rock-salt SrS (space group Fm-3m), +1.2% biaxial strain in the (001) plane
functional: GW (G0W0@LDA)
computed band gap: 4.06 eV
observed: unstrained SrS (Fm-3m): band gap = 4.1 eV (298 K)

ZnAl2SiP4 (space group Pc, no. 7)
functional: HSE06 with spin-orbit coupling
computed band gap: 2.13 eV

InPS4 (space group Pc, no. 7)
functional: DFT-HSE06
computed band gap: 3.27 eV
observed: InPS4 (I-4): band gap = 3.44 eV

CsRuO3 (space group P63/mmc, no. 194)
functional: DFT-HSE06
computed band gap: 2.65 eV

YTaC2(10-10) surface (space group R-3m, no. 166), t_film = 3.8 Å
functional: DFT-r2SCAN
computed band gap: 0.00 eV

Cs2CrF5 (space group P4/mmm)
functional: DFT-HSE06
computed band gap: 5.01 eV

Cs3RbBr4 (space group Pm-3m)
functional: r2SCAN0
computed band gap: 6.53 eV

SnP2S6 (space group R3, no. 146)
functional: DFT-HSE06
computed band gap: 2.15 eV
observed: band gap = 2.3 eV (layered rhombohedral R3, single crystal, UV-Vis-NIR transmission)

β-cristobalite SiO2 (space group I-42d, no. 122), at p = 4 GPa
functional: HSE06@PBE
computed band gap: 8.29 eV
observed: SiO2 (phase not stated) at ambient pressure: band gap = 9.0 eV (indirect)

Nb3Os (space group P4/mmm)
functional: DFT-r2SCAN
computed band gap: 0.00 eV
observed: Nb3Os (Pm-3n): band gap = 0 eV (a metal, no gap)

Cs2TiSn3O9 (space group P63/m, no. 176)
functional: r2SCANh
computed band gap: 3.54 eV

SnO2 (space group P3221)
functional: DFT-HSE06
computed band gap: 3.43 eV
observed: SnO2 (P42/mnm): band gap = 3.6 eV (bulk)

ZrO2 (space group I4/mmm, no. 139)
functional: DFT-PBE
computed band gap: 0.00 eV
observed: ZrO2 (P21/c): band gap = 5.5 eV

Li3CuBr3Cl (space group P3m1, no. 156)
functional: DFT-HSE06
computed band gap: 3.44 eV

merwinite (Ca3MgSi2O8)
functional: DD-r2SCANH
computed band gap: 8.65 eV

LiAlSiO4 (space group I-4, no. 82)
functional: DFT-HSE06
computed band gap: 7.13 eV

ordered Hf1.5Ti0.5NbN3(100) surface (space group C2/m, no. 12), t_film = 13.4 Å
functional: DFT-r2SCAN
computed band gap: 0.00 eV

LuCoC2 (space group Amm2, no. 38)
functional: DFT-r2SCAN
computed band gap: 0.00 eV
observed: band gap = 0 eV (a metal, no gap)

SrAlSiH (space group P3m1, no. 156)
functional: DFT-r2SCAN
computed band gap: 0.90 eV
observed: band gap = 0.63 eV (powder, optical absorption)

EuSiF6 (space group R-3, no. 148)
functional: DFT-r2SCAN
computed band gap: 1.59 eV

Li3PS4 (space group P-43m), start: r²SCAN
functional: GW (G0W0@r2SCAN)
computed band gap: 5.76 eV

defect chalcopyrite CdIn2Te4
functional: DFT-PBE
computed band gap: 0.85 eV
observed: band gap = 1.27 eV (optical absorption)

cubic GaP, +0.8% isotropic strain within the (001) plane
functional: HSE06@PBE
computed band gap: 2.11 eV
observed: GaP (F-43m): band gap = 2.3 eV (p-type)

IrTeCl (space group P63mc)
functional: DFT-HSE06
computed band gap: 2.22 eV

CaGe2O5 (space group P-1, no. 2)
functional: DFT-HSE06
computed band gap: 4.63 eV

NiSO (space group R3m, no. 160), two-dimensional (2D) nanosheet, number of layers: 1
functional: DFT (LDA)
computed band gap: 0.20 eV

In (space group Cmce)
functional: WC
computed band gap: 0.00 eV
observed: In (I4/mmm): band gap = 0 eV (a metal, no gap)

ordered K0.5Na0.5AgO2 (space group Pmmn, no. 59)
functional: DFT-HSE06
computed band gap: 2.40 eV

Hg6SeTe5 (space group P3m1, no. 156)
functional: DFT (LDA)
computed band gap: 0.00 eV

RbAgF2 (space group Cmcm, no. 63)
functional: DFT-r2SCAN
computed band gap: 1.28 eV

1T-PdSe2 (space group P-3m1)
functional: rev-vdW-DF2
computed band gap: 0.00 eV
observed: PdSe2 (Pbca): band gap = 0.4 eV (thermal gap)

NaAlSSe(11-20) surface (space group R3m, no. 160), t_film = 16.2 Å
functional: DFT-r2SCAN
computed band gap: 2.43 eV